compound	symmetry	case	method	remark	formation energy [eV atom⁻¹]	lab value
Ag<sub>2</sub>CdGaF<sub>8</sub> (silver cadmium gallium fluoride)	P2/m	-	DFT-r2SCAN	-	-2.1	-
CaMg<sub>5</sub>As<sub>4</sub> (calcium magnesium arsenide)	P-3m1	-	DFT-HSE06	-	-0.9	-
LiYMo3O8	P3m1	-	r2SCAN+rVV10	-	-2.6	-
ZrSi7C3Ge5	R3m	-	DFT-HSE06	doubtful: it includes the strain energy of another functional's geometry	0.3	-
SrLa4Te6	Cmcm	-	r2SCAN+rVV10	-	-1.9	-
RbAlBiH (rubidium aluminum bismuth hydride)	R3m	-	PET-MAD-S 1.6+D3(BJ) (machine-learned potential)	-	-0.3	-
Hg4Pd5	I4/mmm	-	MACE-MPA-0 (machine-learned potential)	-	-0.1	-
intermetallic ScReNi<sub>4</sub>	F-43m	-	DFT-HSE06	-	-0.1	-
Hg<sub>2</sub>Zn<sub>4</sub>Se<sub>4</sub>TeS	Cm	-	DFT-PBEsol	-	-0.4	-
intermetallic SrEu<sub>2</sub>Bi<sub>2</sub>	P-3m1	-	DFT-PBEsol	-	-0.9	-
Al3NP2	P-4m2	-	DFT-PBEsol	-	-0.7	-
NaCl-type thorium monosulfide	-	-	r2SCAN+rVV10, corrected for spin-orbit coupling	-	-2.1	formation enthalpy = -399.6 kJ/mol (cubic, 298 K)
CuAg<sub>2</sub>PO<sub>4</sub>	P1	-	DFT-r2SCAN	-	-1.2	-
RbMg<sub>2</sub>Zn<sub>2</sub>P<sub>3</sub> (rubidium magnesium zinc phosphide)	R-3m	-	DFT-r2SCAN	-	-0.6	-
Ba<sub>2</sub>AgNpS<sub>5</sub> (barium silver neptunium sulfide)	Cmc2<sub>1</sub>	-	r2SCAN+rVV10	-	-1.7	-
intermetallic ScIrAl	Pnma	-	DFT-r2SCAN	-	-1.0	-
InLi<sub>2</sub>BS<sub>4</sub>	I-4	-	DFT-HSE06	-	-0.9	-
Rb3Sc2AlSb3H3	R3	-	GAM	-	-0.1	-
ZrMnAs<sub>2</sub> (zirconium manganese arsenide)	P4/nmm	-	DFT-r2SCAN	-	-0.8	-
intermetallic Ti<sub>3</sub>Ru	Fm-3m	-	r2SCAN-L	doubtful: the cells may be in different spin or electronic states, so their differences needn't come from the stated change	-0.3	-
FeRh4Si2	R-3m	-	DFT-PBEsol	-	-0.6	-
LiBeAs (lithium beryllium arsenide)	P6<sub>3</sub>mc	-	DFT-PBEsol	-	-0.5	-
Ac<sub>4</sub>Ti<sub>4</sub>O<sub>11</sub> (actinium titanium oxide)	Pm	-	r2SCAN+U	-	-3.4	-
Pb<sub>2</sub>CuAuO<sub>4</sub> (lead copper gold oxide)	P4/mmm	-	mBEEF	-	-0.7	-
InBPAs	Pmn2<sub>1</sub>	-	DFT-PBEsol	-	0.0	-
PdPtSi (palladium platinum silicide)	P4/nmm	(1+1) SL	DFT-HSE06	doubtful: it includes the strain energy of another functional's geometry	-0.8	-
rock-salt barium selenide	Fm-3m	-	RPBE	-	-2.0	formation enthalpy = -89 kcal/mol (298.15 K)
PbCu(CO3)2	P-1	-	DFT-r2SCAN	-	-1.3	-
Mo3Si0.75Ga0.25	Pm-3n	random alloy	DFT-r2SCAN	-	-0.3	-
ilmenite-type LiTaO3	R-3	-	DFT-r2SCAN	-	-2.9	LiTaO3 (rhombohedral, R3c): formation enthalpy = -1416 kJ/mol (powder, 298 K, oxide melt solution calorimetry with thermochemical cycle)
intermetallic Rh<sub>5</sub>In<sub>7</sub>	I4mm	-	DFT-r2SCAN	-	-0.4	-
MoMnSb<sub>2</sub> (molybdenum manganese antimonide)	P-3m1	-	r2SCAN+rVV10	-	-0.1	-